We ran r2SCAN+rVV10 on the (101) surface plane of BaPSbZn in P4/nmm and found that its surface energy γ is 0.60 J/m^2. We ran SCAN on Au$_{2}$Ti in I4/mmm (remark: in its own antiferromagnetic order) and found that its magnetization M is 0.00 μB per atom. When CoFeMnTi in F$\bar{4}$3m is calculated with SevenNet-0 (machine-learned potential), the V/N is 12.3 Å^3/atom. When Pb4SnS4Se in R3m is calculated with r2SCAN+rVV10, the formation enthalpy is -0.67 eV per atom. We ran LDA on AuCu$_{4}$HgS$_{8}$Sb$_{2}$ in Amm2 (remark: doubtful: it includes the strain energy of another functional's geometry) and found that its energy of mixing ΔE$_{mix}$ (reference states: AuCu$_{2}$SbS$_{4}$ and HgCu$_{2}$SbS$_{4}$, both in space group I$\bar{4}$2m) is 1.505 meV/atom. We ran PBEsol on HgRb$_{2}$Se in Fm$\bar{3}$m (remark: without LO-TO splitting) and found that its top zone-centre optical mode is 88 cm^-1. When Se$_{3}$Sr$_{4}$ in R$\bar{3}$m is calculated with r2SCAN+rVV10, the Se 4p orbital occupancy per atom is 5.4 and the occupied Se 4p band centre relative to E$_{F}$ is -3.94 eV. We ran r2SCAN+rVV10 on C$_{16}$H$_{28}$Cu$_{4}$I$_{4}$N$_{4}$O$_{2}$S$_{2}$ in P$\bar{1}$ and found that its elastic constant C$_{24}$ is -3.6 GPa, its elastic constant C$_{25}$ is 0.5 GPa, its elastic constant C$_{26}$ is 1.2 GPa, its elastic constant C$_{34}$ is 2.3 GPa, its elastic constant C$_{35}$ is 1.1 GPa and its elastic constant C$_{36}$ is -2.4 GPa. When the (0001) surface plane of As$_{2}$Ge$_{3}$Te$_{6}$ in R$\bar{3}$m is calculated with r2SCAN+rVV10, the surface ionization potential (IP) is 4.61 eV. We ran r2SCAN on the (111) surface plane of Ge$_{3}$O$_{8}$Zn$_{2}$ in C2/m (terminated by O over GeO) and found that its offset of occupied surface levels above the VB edge is 0.14 eV and its isotropic part of the surface stress tensor (positive for tension) is -0.3 N/m. We ran r2SCAN+rVV10 on rhombohedral Tl$_{2}$O(0001) on tetragonal CdAs$_{2}$(100) and found that its interface separation energy is 0.416 J/m^2, its shortest interfacial contact distance is 2.98 Å and its interface dipole Δ is -0.284 eV. We ran r2SCAN on AsRh$_{4}$Sn$_{3}$ in Pm and found that its product of resistivity and electron mean free path along the least favourable axis is 38.2 ×10⁻¹⁶ Ω m². When hexagonal close-packed elemental ruthenium is calculated with GFN1-xTB (tight binding), the V/N is 14.0 Å^3/atom. Measurements on Ru (P63/mmc) find a volume of 13.55 Å³/atom (diffraction). We ran r2SCAN on AsO$_{5}$Sb in P2$_{1}$2$_{1}$2$_{1}$ (absolute temperature 600 K) and found that its median heat-carrier speed in the most thermally conductive direction is 2.4 km s⁻¹ and its median lifetime of heat-carrying phonons along the direction of highest thermal conductivity is 7.4 ps. When InMg$_{5}$ in Cm is calculated with r2SCAN, the nearest-neighbour spacing d(Mg–Mg) is 3.12 Å and the shortest Mg–In distance is 3.14 Å. When a neutral In vacancy in Zr10Ni4Pt6In6Sb3Te in P1 (In-rich) is calculated with r2SCAN, the defect formation energy is 3.46 eV. When the Zn/InAlP$_{2}$(110) interface is calculated with r2SCAN, the interfacial energy γ is 0.593 J/m^2. When Hg$_{2}$O$_{6}$SeZn in P$\bar{1}$ is calculated with r2SCAN, the V/N is 14.2 Å^3/atom. When Ba$_{2}$BiInP in P2$_{1}$/m is calculated with HSE06, the computed E$_{g}$ is 0.00 eV. When hole transport in yttrium tribromide (YBr$_{3}$) in R$\bar{3}$ is calculated with HSE06+SOC, the 300 K Seebeck coefficient when doped to 1e+18 carriers per cubic centimeter is 539 uV/K, the 300 K Seebeck coefficient when doped to 1e+19 carriers per cubic centimeter is 342 uV/K, the 300 K Seebeck coefficient when doped to 1e+20 carriers per cubic centimeter is 163 uV/K and the 300 K Seebeck coefficient when doped to 1e+21 carriers per cubic centimeter is 61 uV/K. We ran r2SCAN+rVV10 on Sn(100) on LaScO3(100) (orthorhombic perovskite structure) (remark: this method failed a lab check: a work of adhesion's change between two substrates) and found that its work of interfacial separation per unit area is 0.860 J/m^2, its W$_{adh}$ (upper limit 2 × metal surface energy) is 0.860 J/m^2 and its contact angle θ is 63.4 deg. We ran HSE06 on a lithium dopant on a calcium site in ordered Sr$_{0.75}$Ca$_{0.25}$HfO$_{3}$ in Pm and found that its ε(+/-) − E$_{v}$ is 0.85 eV and its E$_{c}$ − ε(+/-) is 5.05 eV. When Ni7AlSi2 in I4/mmm is calculated with r2SCAN, the imaginary part of the dielectric constant due to interband transitions at 3 eV is 10 and the imaginary part of the dielectric constant due to interband transitions at 5 eV is 6.8. When PdTe$_{3}$Y$_{2}$ in Pnma is calculated with r2SCAN+SOC, the magnitude of the valence-band spin splitting is 0.00 meV, the VB spin-splitting coefficient α is 0.00 eV Å, the CB spin splitting is 0.00 meV and the conduction-band spin-splitting coefficient α is 0.00 eV Å.